DFT results

| Crystal | Space group | Case | Method | K$_0$ [GPa] | measured |
|---|---|---|---|---|---|
| ordered ZnS$_{0.5}$Te$_{0.5}$ | P3m1 | -2% isotropic strain within the (0001) plane | DFT-PBEsol | 68 | - |
| AlBNP | P3m1 | uniaxially strained by -0.5% along [11$\bar{2}$0] | DFT-PBEsol | 173 | - |
| half-Heusler ScPtSb | F$\bar{4}$3m | - | PET-OMAD-S (machine-learned potential) | 110 | - |
| LiIr | P-6m2 | - | PET-OMAD-S (machine-learned potential) | 149 | - |
| RaLu$_2$O$_4$ | Fd$\bar{3}$m | - | r2SCAN+rVV10 | 120 | - |
| atokite (Pd$_3$Sn) | - | at the lattice parameters of Pd$_3$Pb | DFT (LDA) | 152 | - |
| AlBPSb | P3m1 | - | PET-MAD-S 1.6 (machine-learned potential) | 87 | - |
| L12 Ni$_3$Ga | - | - | DFT-PBE | 181 | - |
| Zr3Nb6Ga | P4/mmm | - | DFT-PBE | 131 | - |
| Al | Fm-3m | - | DFT-r2SCAN | 93 | bulk modulus 76 GPa (fcc) |
| AlBN$_2$ | Cm | - | PET-OMAD-S (machine-learned potential) | 255 | - |
| ordered Hg$_{0.5}$Zn$_{0.5}$Se | R3m | - | DFT-PBEsol | 56 | - |
| diamond cubic Si | Fd-3m | - | DFT (LDA) | 97 | bulk modulus 97.9 GPa (diamond anvil XRD) |
| TiAg$_2$Al | P4mm | - | PET-OMAD-S (machine-learned potential) | 112 | - |
| Al1 Cl3 | R3̄c | - | DFT-PBEsol | 42 | - |
| calcium tungsten oxide (CaWO$_4$) | I4$_1$/a | - | DFT-PBEsol | 81 | bulk modulus 77 GPa (scheelite, powder, high-pressure X-ray diffraction) |